DFT results

HSE gives ordered Ba$_{0.5}$Sr$_{0.5}$TcO$_3$ [No. 194] a calculated smallest valence-to-conduction band separation at the same k-point of 3.04 eV, a mass density of 6.42 g/cc and an energy relative to competing phases of 52 meV/atom.
HSE predicts that Cs3Ce3PaSe8 [R-3m] has a calculated smallest valence-to-conduction band separation at the same k-point of 1.95 eV.
HSE predicts that GdTeI [No. 59] has a calculated smallest valence-to-conduction band separation at the same k-point of 2.15 eV and a calculated band gap in the presence of spin-orbit coupling of 1.88 eV.
HSE predicts that Li2NiH6 [Fm-3m] has a calculated smallest valence-to-conduction band separation at the same k-point of 5.07 eV and a calculated band gap in the presence of spin-orbit coupling of 3.27 eV.
HSE gives PdP$_3$O$_9$ [No. 9] a calculated smallest valence-to-conduction band separation at the same k-point of 2.42 eV.
r2SCAN+U predicts that Ca$_4$TiO$_5$ [No. 166] has a calculated smallest valence-to-conduction band separation at the same k-point of 0.94 eV.
In the lab, LaCoO3 (R-3c) shows a density of 7280 kg/m³, or 7.28 g/cm³ (298 K, from lattice constants). In the lab, LaCoO3 (rhombohedral distorted perovskite, R-3c) shows a band gap of 0.6 eV. HSE predicts that lanthanum cobaltate [No. 15] has a calculated smallest valence-to-conduction band separation at the same k-point of 2.63 eV, a mass density of 7.21 g/cc and an energy relative to competing phases of 2 meV/atom.
HSE predicts that CCPSe [No. 15] has a calculated smallest valence-to-conduction band separation at the same k-point of 1.64 eV.
HSE predicts that Cs$_2$LiTmBr$_6$ [No. 225] (remark: 4f levels left out) has a calculated smallest valence-to-conduction band separation at the same k-point of 5.51 eV.
HSE predicts that CsKAgF$_6$ [No. 5] has a calculated smallest valence-to-conduction band separation at the same k-point of 2.20 eV.
HSE gives RbPbIBr2 [P4/mbm] a calculated smallest valence-to-conduction band separation at the same k-point of 2.14 eV, a calculated band gap in the presence of spin-orbit coupling of 1.28 eV and a calculated smallest direct gap including spin–orbit coupling (SOC) of 1.28 eV.
HSE predicts that strontium zirconium trioxide [No. 148] has a calculated smallest valence-to-conduction band separation at the same k-point of 6.39 eV.
r²SCAN gives CsMgF3 [Pm-3m] a calculated smallest valence-to-conduction band separation at the same k-point of 8.00 eV.
HSE predicts that Rb2InGaBr6 [Fm-3m] has a calculated smallest valence-to-conduction band separation at the same k-point of 2.03 eV and a calculated band gap in the presence of spin-orbit coupling of 1.22 eV.
HSE gives Ba$_2$AlPaS$_6$ [No. 225] a calculated smallest valence-to-conduction band separation at the same k-point of 2.59 eV, a calculated band gap in the presence of spin-orbit coupling of 2.29 eV and a calculated smallest direct gap including spin–orbit coupling (SOC) of 2.48 eV.
In the lab, AlPO4 (phase not stated) shows an optical gap of 8.1 eV. HSE predicts that AlPO4 [Cmcm] has a calculated smallest valence-to-conduction band separation at the same k-point of 7.36 eV and a calculated band gap in the presence of spin-orbit coupling of 7.26 eV.